Calculated properties

HSE06@PBE predicts that cubic BaF2 in Fm-3m has a computed electronic band gap of 8.89 eV. In experiments on it, the band gap is 10.59 eV.

optB86b-vdW gives hexagonal NaYSn in P63/mmc a mean atomic volume of 26.4 Å³ per atom.

PBEsol predicts that tetragonal CeOSe in P4/nmm has a non-f band gap (PBEsol, valence from the Hubbard-I limit) of 0.0 eV.

r2SCAN predicts that cubic Rh2As in Fm-3m has a flat-surface solar absorptance of 43 %, a −Re(ε)/Im(ε) at a wavelength of 800 nm of 0.09, a R(800 nm) of 51 % and a luminous transmittance in daylight (10 nm film) of 26 %.

r2SCAN predicts that trigonal MnPdAs2 in P-3m1 has a mean atomic volume of 17.2 Å³ per atom.

r2SCAN gives trigonal Ti3Ta3Al2C4 in P-3m1 (+1.5% shear strain between [1-100] and [0001]) an average DOS within approximately ±0.4 eV of the Fermi level of 0.293 states/eV per atom.

r2SCAN+rVV10 predicts that tavorite LiFe(PO4)(OH) has a max. atomic moment of 3.98 μ_B, a net magnetization of 0.00 T and a magnetic energy difference ΔE = E_other − E_FM (lowest-energy other order) of -78 meV per magnetic atom.

r2SCAN predicts that rhombohedral KIO3 in R-3 has a ΔH_f of -0.96 eV atom⁻¹. In the lab, KIO3 (P1) shows a formation enthalpy of -119.5 kcal/mol, or -1.036 eV/atom (single crystal, 298 K).

PBE0@PBE predicts that rhombohedral TlBiS2 in R-3m has a computed electronic band gap of 1.09 eV. Measurements on TlBiS2 (R-3m) find a band gap of 0.4 eV.

SCAN predicts that Ga2TeSe in R3m (+2.25% uniaxial strain along [1-100], other dimensions held) has a computed electronic band gap of 0.46 eV. When GaTe0.5Se0.5 (alloy, monoclinic, C2/m) is measured, the band gap is 1.8 eV (nanostructure, photoluminescence).

the Bethe-Salpeter equation (on r2SCAN's bands) predicts that orthorhombic Cs4K2(O2)3 in Immm has a S_1 exciton binding energy (BSE) of 1.419 eV, a first bright exciton energy above S_1 of 102 meV, a total oscillator strength of the lowest bright exciton of 0.14 per nm³, an oscillator strength f of the lowest-energy bright exciton, maximized over light polarization of 0.4 per nm³ and an exciton singlet–triplet splitting of 749.9 meV.

PBE gives orthorhombic Zr2Ta3Os2Ir3 in Immm a calculated density of 16.02 g/cm³, an energy of cohesion of 8.10 eV atom⁻¹ and a DOS at E_F of 0.78 per eV per atom.

PBEsol gives trigonal La2Se3 in P-3m1 a mean atomic volume of 28.9 Å³ per atom.

r2SCANh gives orthorhombic Mg2SnS4 in Pnma a magnetization M of 0.00 μB/atom.

PBE gives rhombohedral TiSnSi8C10 in R3m (remark: doubtful) a Hill-averaged shear modulus G_H of 130.5 GPa, a Young's modulus (Voigt–Reuss–Hill average) of 319.6 GPa, a C11 of 410.5 GPa, a C12 of 100.3 GPa, a C13 of 64.10 GPa and a C33 of 460.6 GPa.

PBE force theorem gives cubic MnCo3N in Pm-3m (transition: Curie) a force-theorem Weiss temperature of 900 K, a width of the magnon spectrum from force-theorem calculations of 526 meV and a spin-wave stiffness D from the magnetic force theorem of 464 meV Å².

phonons alone in r2SCAN, at 300 K gives rhombohedral Zr2CO in R-3m an electronic mean free path ℓ at T = 300 K calculated with r²SCAN of 7.6 nm.

MACE-MPA-0 (machine-learned potential) predicts that trigonal Sn2SiGe3 in P3m1 has a Hill-averaged shear modulus G_H of 22.78 GPa, a Young's modulus (Voigt–Reuss–Hill average) of 60.43 GPa, a C11 of 91.97 GPa, a C12 of 44.42 GPa, a C13 of 38.07 GPa and a C33 of 96.62 GPa.

LDA gives monoclinic KLiSeO3 in Cc a ΔH_f of -1.70 eV atom⁻¹.

r2SCAN gives Na2SiS3 in Cmc21 a max. k_t² of 2.3 %, a d_33,max of 6.4 pC/N, a maximum longitudinal piezoelectric stress coefficient of 0.30 C m⁻², a highest e31,f of a substrate-clamped film of 0.19 C m⁻², a largest g_33 over all crystal orientations of 91.4 mV m/N and a largest ratio of the squared effective piezoelectric coefficient e31,f to the absolute permittivity of 0.5 GPa.

r2SCAN+U fit to orders, mean field gives MnO in Pbca (transition: Néel) a T_N^MF (total-energy mapping) of 349 K.

r2SCAN predicts that tetragonal Na2ClF in P4/mmm (remark: doubtful: it includes the strain energy of another functional's geometry) has a mixing energy relative to NaCl and NaF in the Fm-3m structure of 147.9 meV/atom.

PBEsol predicts that monoclinic LiAgH2O2 in Pm has a ΔH_f of -0.96 eV atom⁻¹.

PBEsol gives trigonal ScInGaN3 in P3m1 a lowest optical-branch frequency at the BZ center (negative for an imaginary mode) of 110.9 1/cm, a mean κ_lat (T = 300 K) of 5.857 W m⁻¹ K⁻¹, an in-plane (⊥ c) lattice thermal conductivity at 300 K of 6.199 W m⁻¹ K⁻¹, a lattice thermal conductivity κ_L along c at 300 K of 5.173 W m⁻¹ K⁻¹, an average κ_L at 300 K (isotopically pure) of 5.866 W m⁻¹ K⁻¹ and a ⟨ε_∞⟩ of 9.469.

r2SCAN predicts that cubic Na4Ga3Ge3O12Cl in P-43n has a magnetization M of 0.00 μB/atom.

PBEsol gives hcp Mg (-1.5% biaxial strain in the (0001) plane) an average DOS within approximately ±0.2 eV of the Fermi level of 0.419 states/eV per atom, a mean Fermi velocity ⟨v_F⟩ of 9.463 10⁵ m/s, an intraband plasma frequency ω_p (isotropic average) of 7.761 eV, an in-plane Drude plasma frequency of 7.404 eV, a Drude plasma energy ħω_p along the c axis of 8.431 eV and a ρ × λ (directional average) of 9.464 10⁻¹⁶ Ω m².

PBEsol gives tetragonal InAl2N2Sb in I-4m2 an average DOS within approximately ±0.2 eV of the Fermi level of 0.365 states/eV per atom.

PBEsol predicts that body-centered cubic Li has a bulk modulus K of 13 GPa. Experiment gives Li (Im-3m) a bulk modulus of 12.4 GPa (from measured elastic constants).

r2SCAN+rVV10 predicts that rhombohedral Bi4Te3Se3 in R3m has a calculated density of 7.56 g/cm³, a ΔE vs. competing phases of 1 meV/atom and an energy of cohesion of 2.95 eV atom⁻¹.

r2SCAN predicts that hexagonal CaCu3Zn2 in P6/mmm has a mean atomic volume of 15.6 Å³ per atom.

HSE06@PBE gives NiAs-type MgTe in P63/mmc a computed E_g (direct) of 2.831 eV. Experimentally, MgTe (F-43m) has a band gap of 3.5 eV (quoted in the Experimental column of Table 1).

r2SCAN+D4 gives orthorhombic HgBrCl in Cmc21 a magnetization M of 0.00 μB/atom.